DFT results

Within PBE, KBeAlF$_{6}$ (potassium beryllium aluminum fluoride) [F$\bar{4}$3m] is found to have a net spin moment of 0.00 μB per atom. Within PBEsol+D3(BJ), InAlP$_{2}$ (indium aluminum phosphide) [P$\bar{4}$m2] is found to have a theoretical E$_{g}$^dir of 1.697 eV. Experimentally, Al0.5In0.5P (alloy, F-43m) has a smallest direct gap of 2.69 eV (film, 5 K).